Computed values

Y5In3Al (space group P63/mcm) by r²SCAN => ⟨q_Bader⟩(Y) 1.41 e, ⟨q_Bader⟩(In) -1.97 e, ⟨q_Bader⟩(Al) -1.15 e
I4₁/amd Sn(110) deposited on Cmcm AgCuS(010) by r2SCAN+rVV10 => shortest distance across the interface 2.57 Å, interfacial dipole -0.776 eV
Cu6TiNbSe8 (space group P-42m) by HSE06 => computed band-gap energy 0.00 eV
MgCu₄Al₈ (space group I4/mmm, tetragonal) by r²SCAN => ⟨q_Bader⟩(Mg) 1.61 e, ⟨q_Bader⟩(Cu) -1.59 e, ⟨q_Bader⟩(Al) 0.59 e
Ag₂CdSnSe₃S (space group Cm, monoclinic), vanadium at the tin position by r2SCAN+rVV10 with HSE06 band edges => photoluminescence linewidth at room temperature for recombination of a conduction-band electron with the defect in charge state +1 0.25 eV
Hg₄InBr (space group P-1, triclinic) by r²SCAN => N(E_F) including spin-orbit coupling 0.13 per eV per atom
TaVGeC (space group P-6m2, hexagonal) by r²SCAN => average imaginary part of the interband relative permittivity (800–2500 nm) 44
Ag4SnSb (space group P4mm), 119Sn Mössbauer spectrum by r²SCAN => Sn Mössbauer shift δ (w.r.t. CaSnO₃ or SnO₂) 2.38 mm/s, Sn quadrupole splitting 0.64 mm/s, V_zz at the Sn nucleus -7.75 ×10²¹ V/m², η_Q(Sn) 0.01
Na₂YPaTe₄ (space group P2/m, monoclinic) by r2SCAN+rVV10 => V_zz at the Y nucleus -0.50 ×10²¹ V/m², η_Q(Y) 0.58
columbite MgNb₂O₆ by r²SCAN => energy separation ΔE to the next valence band 0.00 eV
Sr₂YGaTe₅ (space group Cmc2₁, orthorhombic) by r2SCAN+rVV10 => single-crystal elastic constant C11 80.3 GPa, single-crystal elastic constant C12 18.4 GPa, single-crystal elastic constant C13 26.6 GPa, single-crystal elastic constant C22 49.5 GPa, single-crystal elastic constant C23 26.3 GPa, single-crystal elastic constant C33 53.1 GPa
Tl2TiCl6 (space group Fm-3m) by r2SCAN+rVV10 => rms vibrational amplitude of thallium along a single axis at T = 298 K 0.210 Å, rms vibrational amplitude of titanium along a single axis at T = 298 K 0.133 Å, rms vibrational amplitude of chlorine along a single axis at T = 298 K 0.169 Å
SrCrCuAs2 (space group I-4m2) by HSE06 => computed band-gap energy 0.00 eV
Bi₄Te₃Se₃ (space group Cm, monoclinic) by HSE06+SOC => conduction-band effective mass along the lightest axis 0.14 mₑ, largest principal electron effective mass 1.4 mₑ, electron DOS effective mass 0.33 mₑ, N_C (300 K) 4.7e+18 per cm³, effective mass of a hole (m*_h) 0.32 mₑ, minimum hole effective mass over all directions 0.23 mₑ
BaCaPt2O6 (space group Amm2) by SevenNet-l3i5 (machine-learned potential) => transverse sound velocity v_t of the polycrystalline aggregate 2.486 km s⁻¹, elastic Debye temperature θ_D 351.9 K
Mg₄PtSn (space group C2/c, monoclinic) by r²SCAN => shear modulus 14.9 GPa, E-modulus 39.7 GPa, Poisson ratio 0.33, calculated density 5.20 g/cm^3, K 32.7 GPa, universal anisotropy index A^U 4.5
Ba₂RhN₂ (space group I4/mmm, tetragonal) by r²SCAN => barium 5d density of states at the Fermi energy per eV per barium atom 0.29, rhodium 4d density of states at the Fermi energy per eV per rhodium atom 1.30, nitrogen 2p density of states at the Fermi energy per eV per nitrogen atom 0.69
ZrPdCuGa (space group F-43m, cubic) by r²SCAN (remark: metallic, and in good metals electrons carry most of the heat) => bulk modulus divided by modulus of rigidity 5.67, v_l 4.63 km s⁻¹, shear-wave speed c_s 1.75 km s⁻¹, average acoustic velocity 1.98 km s⁻¹, Debye temperature T_D 236 K, minimum lattice contribution to the thermal conductivity 0.72 W/mK
α-PbO2-type SnO₂ (space group Pbcn, orthorhombic) by PBEsol => volume per atom 12.0 Å^3/atom [measured: SnO2 (P42/mnm): volume 11.91 Å³/atom (diffraction)]
Hf₂Se (space group P6₃/mmc, hexagonal) by HSE06 => density of states within about 0.2 eV of the Fermi energy 0.315 states/eV per atom
C₄H₁₀ClNO (space group P-1, triclinic) by r2SCAN+rVV10 => 2p-projected electron count per N site in the occupied bands 3.5, DOS-weighted average of E − E_VBM over occupied N 2p states -6.38 eV, 3p-projected electron count per Cl site in the occupied bands 5.7, DOS-weighted average of E − E_VBM over occupied Cl 3p states -0.59 eV
Tb₂Co₃Si₅ (space group C2/c, monoclinic) by r²SCAN => net magnetic moment excluding 4f moments 0.00 μB per formula unit
CaGeSe2 (space group Pmn21) by r2SCAN+rVV10 => single-crystal elastic constant C11 104 GPa, single-crystal elastic constant C12 14.9 GPa, single-crystal elastic constant C13 43.3 GPa, single-crystal elastic constant C22 126 GPa, single-crystal elastic constant C23 11.8 GPa, single-crystal elastic constant C33 79.3 GPa
SrMg₄Au (space group Pmma, orthorhombic) by r²SCAN => ΔE_f -0.34 eV per atom
Sc4AsS3 (space group I4/mmm), (101) surface, ending in half a plane of ScS over ScS and ScAs by r²SCAN => work function Φ 2.73 eV
PdPtZnIn (space group F-43m, cubic) by r²SCAN => optical absorption per unit volume of a small spherical particle in water between 400 and 700 nm 35 μm²/μm³, optical absorption per unit volume of a small spherical particle in water between 700 and 1350 nm 2.1 μm²/μm³
LaCo₆Sn₆ (space group P6/mmm, hexagonal) by r²SCAN => B_0 108 GPa
Ti₂CrGa (space group P4/mmm, tetragonal) by r²SCAN => single-crystal elastic constant C11 229 GPa, single-crystal elastic constant C12 90.2 GPa, single-crystal elastic constant C13 101 GPa, single-crystal elastic constant C33 213 GPa, single-crystal elastic constant C44 87.8 GPa, single-crystal elastic constant C66 96.1 GPa
FeCu₂Al₄ (space group I4/mmm, tetragonal) by r²SCAN => computed band-gap energy 0.00 eV
Si₂Te₂I (space group P-1, triclinic), free-standing 2D crystal, 1L by PBEsol+D3(BJ) => computed band-gap energy 1.47 eV
antiperovskite La3AlN (space group Pm-3m), (111) surface, ending in La3Al over N by r2SCAN+rVV10 => work function Φ 3.08 eV
B1 PbSe by HSE06 => energy at which optical absorption first reaches 10 per micrometre 1.900 eV, reflectance at 589 nm 45.16 %, real refractive index (589 nm) 4.812, 589 nm extinction coefficient 1.149, real refractive index (193 nm) 0.851, 193 nm extinction coefficient 1.701 [measured: refractive index 4.54 (NaCl-type, at 6000 nm)]